Formula	Symmetry	System	Theory	Remark	Result	measured
MgGeN2	#122	C dopant on a N site (C_N)	r2SCAN with HSE06 band edges	-	unpaired electrons (charge +3) 0.00; unpaired electrons (charge +1) 2; unpaired electrons (charge 0) 1; unpaired electrons (charge -1) 0.00	-
Li2MgIr intermetallic	#215	-	HSE12s	-	density of states within about 0.4 eV of the Fermi level 0.260 states/eV per atom	-
scandium aluminum nitride (Sc5Al2N7)	#166	ε_biax = +1% in the (0001) plane	DFT-PBEsol	-	energy relative to the unstrained cell 3.347 meV/atom; mean in-plane stress, positive in tension 5.101 GPa	-
ZrCoRu2B	P4/mmm	-	DFT-r2SCAN	-	elastic constant (C11) 461 GPa; elastic constant (C12) 122 GPa; elastic constant (C13) 105 GPa; elastic constant (C33) 431 GPa; elastic constant (C44) 92.7 GPa; elastic constant (C66) 126 GPa	-
Au9InSn2	P-6m2	-	DFT (LDA)	-	density of states within about 0.4 eV of the Fermi level 0.336 states/eV per atom	-
γ-TiCu	-	ε_biax = +1.5% in the (110) plane	DFT-r2SCAN	-	volume 14.4 Å³ per atom	unstrained TiCu (P4/nmm): volume = 14.22 Å³/atom (diffraction)
barium lanthanum indium sulfide (Ba3LaInS6)	#167	-	r2SCAN+rVV10	-	mean on site force constant (Ba) 68 N/m; mean on site force constant (La) 136 N/m; mean on site force constant (In) 121 N/m; mean on site force constant (S) 85 N/m	-
TiO(SO4)	#62	vacant O site (Va_O), 4a (0, 0, 0)	r2SCAN with HSE06 band edges	further charges may be stable; The perfect crystal gains by a distortion that a defect or a carrier set off in another calculation, so it is probably unstable at 0 K, and these numbers are for the undistorted form	emission width at 300 K (hole capture at charge +1) 0.82 eV	-
K2NaVOF5	#107	-	r2SCAN+U	-	magnetisation 0.083 T	-
SrCo4In2Ge4	I-42m	-	DFT-r2SCAN	-	bulk over shear modulus 1.51; longitudinal sound speed 5.42 km/s; transverse sound speed 3.21 km/s; mean sound speed 3.56 km/s; Debye temperature 415 K; minimum lattice thermal conductivity 1.0 W/(m K)	-
ordered In0.5Al0.5Se	#15	-	r2SCAN+rVV10 shifted to the HSE06 gap	-	calculated onset above band gap 0.83 eV; onset of direct absorption at 10 per μm 1.63 eV; direct absorption at 589 nm 13 per μm; efficiency of an ideal solar cell 0.5 μm thick by direct absorption 9.5 %	-
C18H10CuN4O4	#2	-	r2SCAN+rVV10	-	nearest neighbours (C–H) 1.08 Å; nearest neighbours (C–O) 1.23 Å; nearest neighbours (C–N) 1.32 Å; nearest neighbours (C–C) 1.33 Å; nearest neighbours (Cu–N) 1.95 Å	-
thallium cadmium fluoride (TlCdF3)	#161	-	DFT-r2SCAN	-	energy above hull 0.0 meV/atom; cohesive energy 3.42 eV/atom; density 7.33 g/cm³; formation energy with spin-orbit coupling -2.217 eV/atom	TlCdF3 (perovskite (cubic), Pm-3m): density = 7.309 g/cm³ (298 K, X-ray)
ScTi6Sn4	R-3m	-	DFT-r2SCAN	-	field gradient Vzz (Sc) -2.48 ×10²¹ V/m²; field gradient's asymmetry (Sc) 0.00; quadrupole coupling size (Sc) 13.2 MHz; highest NQR line (Sc) 2.82 MHz; field gradient Vzz (Ti) -3.58 ×10²¹ V/m²; field gradient's asymmetry (Ti) 0.03	-
NiNb2S4Se2	#12	shear strain of +2.4% between the [001] and [010] directions	r2SCAN+D3(BJ)	-	calculated band gap 0.00 eV	-
iron indium gallium fluoride (FeInGaF6)	#5	-	r2SCAN+U	-	mean spins with what they induce (Fe) 4 μB	-